We ran HSE06 on CrMoN2 (Cm, No. 8) (in the CrNbN2 lattice) and found that its theoretical band gap is 0.00 eV.
When Tl3Sb2Cl9 (Pnma, No. 62) is calculated with HSE06, the theoretical band gap is 3.26 eV.
We ran HSE06 on orthorhombic Ca3AsN and found that its theoretical band gap is 1.68 eV.
We ran r2SCAN on delta1-lithium zinc orthophosphate and found that its theoretical band gap is 4.93 eV.
We ran r2SCAN+rVV10 on CsKCuBr4 (P21/m, No. 11) and found that its theoretical band gap is 0.18 eV.
We ran r2SCAN on RbMgBiCl6 (P312, No. 149) (under 4.5 GPa) and found that its theoretical band gap is 4.33 eV.
In the lab, BaNbO2N (alloy, Pm-3m) shows a band gap of 1.8 eV (optical absorption edge). We ran r2SCANh on BaNbO2N (P31) and found that its theoretical band gap is 2.86 eV.
We ran r2SCAN on YSbS3 (Pnma) and found that its theoretical band gap is 1.68 eV.
We ran GW (G0W0@HSE06) on TiSeHBr (R3m, No. 160) and found that its theoretical band gap is 2.17 eV.
When Cs2U3(HPO3)4(PO4)2 (C2/m, No. 12) is calculated with HSE06, the theoretical band gap is 3.38 eV.
When Ca2PtO4 (Cmmm, No. 65) is calculated with PBEsol, the theoretical band gap is 1.25 eV.
We ran HSE06 on a (001)-oriented surface of YPt4Ge (Pmma, No. 51) (film 13.7 angstroms in thickness) and found that its theoretical band gap is 0.00 eV.
We ran HSE12s on a (001)-oriented surface of Y3AlSe2 (Immm, No. 71) (film 19.0 angstroms in thickness) and found that its theoretical band gap is 0.00 eV.
We ran LDA on Na2LiWO3F3 (R3) and found that its theoretical band gap is 4.47 eV.
We ran LDA on the (11-20) surface of LiYbPb (P-6m2) (9.7 Å film) (remark: 4f levels left out) and found that its theoretical band gap is 0.00 eV.
In the lab, unstrained NiGa2S4 (trigonal layered, P-3m1) shows an optical gap of 1.5 eV (single crystal, reflectance with Kramers-Kronig analysis). We ran PBE0 on nickel thiogallate (C2/m, No. 12) (ε_[010] = -4.5%, uniaxial) and found that its theoretical band gap is 2.42 eV.
We ran r2SCANh on Cs2Hf2Ge3Ta2O16 (Cmm2, No. 35) and found that its theoretical band gap is 5.93 eV.
We ran HSE06 on Ti3Sn (Cmcm, No. 63) and found that its theoretical band gap is 0.00 eV.
As measured, YBiO3 (defective fluorite-type cubic, Fm-3m) has a smallest direct gap of 3.6 eV (film, spectroscopic ellipsometry and optical transmission). When YBiO3 (C2/c, No. 15) is calculated with HSE06, the theoretical band gap is 4.23 eV.
We ran r2SCAN on Zr5NO2 (C2/c, No. 15) and found that its theoretical band gap is 0.00 eV.
In the lab, CaF2 (Fm-3m) shows a band gap of 12.5 eV. When calcium difluoride (P42/mnm, No. 136) is calculated with PBE0, the theoretical band gap is 9.70 eV.
When AgP3O9 (C2221, No. 20) is calculated with HSE06, the theoretical band gap is 1.58 eV.
In experiments on KGaSnSe4 (γ, cubic, Pa-3), the band gap is 2.1 eV. When KGaSnSe4 (I222, No. 23) (based on the r²SCAN-rVV10 crystal structure) is calculated with QSGW, the theoretical band gap is 3.82 eV.
When GaAlBAs2P (P1, No. 1) (P1 site ordering, fraction of unlike pairs = 56%) is calculated with B3PW91, the theoretical band gap is 1.76 eV.